First-principles data

- monoclinic Cr3Se6Sn2 [C2/m, No. 12]: r2SCAN meta-GGA density of states at the Fermi level with spin-orbit coupling 0.32 per eV per atom
- triclinic F2O8P2SrV2 [P1, No. 1]: r2SCAN+U bulk modulus B 77 GPa
- monoclinic As3Sr2Zn2 [C2/m, No. 12]: r2SCAN+rVV10 elongation of the Wulff shape 1.173, equilibrium morphology flatness 1.03, percentage of total facet area from the dominant form in the equilibrium morphology 27 %, Wulff-shape surface energy Σγ_hkl A_hkl/ΣA_hkl 0.76 J/m², formation energy E_f of 5 nm NPs -0.811 eV atom⁻¹, sphericity of the Wulff shape 0.92
- LaNiPtAl2 [P4/nmm]: r2SCAN meta-GGA imaginary dielectric function ε2 (interband only) at 0.5 eV 87, imaginary dielectric function ε2 (interband only) at 0.75 eV 48, imaginary dielectric function ε2 (interband only) at 1 eV 41, imaginary dielectric function ε2 (interband only) at 1.25 eV 20, imaginary dielectric function ε2 (interband only) at 1.5 eV 19, imaginary dielectric function ε2 (interband only) at 2 eV 15
- monoclinic Cd3O2Te4Zn3 [Cm, No. 8]: MACE-MPA-0 (machine-learned potential) lowest q = 0 optical phonon frequency ν_opt (minus sign if imaginary) 21.03 cm^-1
- monoclinic CdH6N2S [C2/c, No. 15]: r2SCAN+rVV10 shifted to the HSE06 gap n∞ 1.96, high-frequency dielectric constant 3.85, refractive index at 589 nm 2.03, zero-frequency electronic birefringence Δn(0) 0.131, optical birefringence at 589 nm 0.147, Abbe number 19
- GaBO3(10-14) with a Be(10-10) overlayer: r2SCAN+rVV10 (remark: this method failed a lab check: work of separation) ideal work of separation (W_sep) 1.10 J/m²
- chalcopyrite CuGaSe2 [I-42d]: r2SCAN meta-GGA mean atomic volume 21.8 Å³/atom; vs observed: volume 21.76 Å³/atom (293 K, diffraction)
- trigonal Br6KNaPa [P-31c, No. 163]: r2SCAN+rVV10 convex hull distance ΔE_hull 16 meV atom⁻¹, atomization energy per atom 3.77 eV atom⁻¹, theoretical density 3.97 g/cm³, energy of formation including the spin-orbit interaction -1.791 eV atom⁻¹
- trigonal Br7IZr3 [P3m1, No. 156]: r2SCAN+rVV10 Pugh ratio (K/G) 1.71, vl 2.73 km/s, transverse sound velocity 1.56 km/s, Debye-averaged speed of sound 1.74 km/s, TD 166 K, minimum lattice thermal conductivity 0.34 W/m·K
- orthorhombic N3Sr2V [Cmce, No. 64]: r2SCAN + SOC intrinsic carrier conc. (T = 900 K) 2.8e+15 cm^-3
- orthorhombic BiSeCl (bismuth selenochloride) [Pnma, No. 62]: r2SCAN and r2SCAN+rVV10 static k value 34.0
- trigonal CuTe2Y [P3m1, No. 156]: r2SCAN+rVV10 and r2SCAN max. thickness-shear k² 0.9 %, maximum e31,f 0.14 C/m2, maximum energy harvesting figure of merit 0.14 GPa
- hexagonal magnesium boron nitride: a hybrid's calculation of manganese's light (HSE06 ΔSCF on r2SCAN+U's structure, scaled to measurement) emission energy Eem of Mn²⁺ 2.064 eV
- C5H3Cl2HgI2As [C2/c]: HSE06+D3(BJ) calculated Eg 2.91 eV
- orthorhombic BaCaP2Zn [Cmc21, No. 36]: r2SCAN+rVV10 Pugh ratio (K/G) 1.57, vl 4.93 km/s, transverse sound velocity 2.89 km/s, Debye-averaged speed of sound 3.21 km/s, TD 329 K, minimum lattice thermal conductivity 0.71 W/m·K
- fcc Co(110) with a Pt(111) overlayer, lattice match 4: r2SCAN+rVV10 ideal work of separation (W_sep) 4.83 J/m², smallest cross-interface atomic separation 2.46 Å, Φ(Pt) − Φ(Co) 1.20 eV
- cubic MnSO4 (manganese sulfate) [F-43m, No. 216]: r2SCAN+U theoretical density 1.93 g/cm³; vs observed: MnSO4 (α, Cmcm): density 3.46 g/cm³ (X-ray density, from lattice constants)
- SiS2(010)/InP(110) stack: r2SCAN+rVV10 with HSE06 band edges VBO (SiS2 − InP) -1.47 eV, CBO (SiS2 − InP) 1.02 eV
- monoclinic BaNNb3O7 [Cm, No. 8]: r2SCAN meta-GGA bulk modulus B 120 GPa
- triclinic As8Bi23MoSeTe23 [P1, No. 1]: r2SCAN+rVV10 (remark: the magnetic order is undecided) total magnetic moment per atom 0.05 μ_B/atom
- triclinic AsAtLi6S5 [P1, No. 1]: HSE06 hybrid DFT calculated Eg 2.28 eV
- tetragonal RuSiSr [P4/nmm, No. 129]: r2SCAN meta-GGA minimum Ru–Si interatomic distance 2.37 Å, minimum Sr–Ru interatomic distance 3.25 Å
- monoclinic Ca2Cu2Si [C2/c, No. 15]: r2SCAN meta-GGA L* value 81, a* 0.00, color parameter b* 5, C* 5
- orthorhombic Fe5Sn [Cmmm, No. 65], with the lattice vectors of Fe5Ge: TM density of electronic states g(E) within roughly 0.2 eV on either side of the Fermi level 0.823 states/eV per atom, degree of spin polarisation around EF -26.63 %, largest single-site spin moment (m_max) 2.453 μ_B
- fluorite calcium fluoride, calcium divacancy (V(Ca)–V(Ca)): PBE0 (remark: the host may rearrange around v_Ca–v_Ca(-1); the host may rearrange around v_Ca–v_Ca(-2)) E(2-/-) - E_VBM 2.16 eV
- Hf2Mn3Ga [R-3m], +1% biaxial strain in the (0001) plane, other dimensions held: r2SCAN meta-GGA lowest q = 0 optical phonon frequency ν_opt (minus sign if imaginary) 102.2 cm^-1
- C10H14N8O4S2 [P21/c], N vacancy, site 4e at 0.04 0.16 0.6, in equilibrium with the phases into which the crystal would decompose: r2SCAN+rVV10 with HSE06 band edges (remark: further charges may be stable) defect formation energy ΔHD,q (q = +1, EF = EV) 1.24 eV, defect formation energy ΔHD,q (q = 0, EF = EV) 2.75 eV, defect formation energy ΔHD,q (q = -1, EF = EV) 5.38 eV
- rhombohedral AlAsSZn [R3m, No. 160]: DFT (PBEsol) (remark: doubtful) average ε∞ 7.743, polarization-averaged long-wavelength refractive index 2.783
- MAX-phase Hf2NSn: r2SCAN+SOC density of electronic states g(E) within roughly 0.2 eV on either side of the Fermi level 0.372 states/eV per atom
- NbS2 [P63mc]: DFT-LDA density of electronic states g(E) within roughly 0.4 eV on either side of the Fermi level 0.531 states/eV per atom
- trigonal MnMoV4 [P-3m1, No. 164]: r2SCAN meta-GGA antiferromagnetic transition temperature 1260 K, T_MFA 2040 K, asymptotic Curie temperature -2810 K, energy width of the spin-wave spectrum 616 meV, fastest spin-wave speed 170 km/s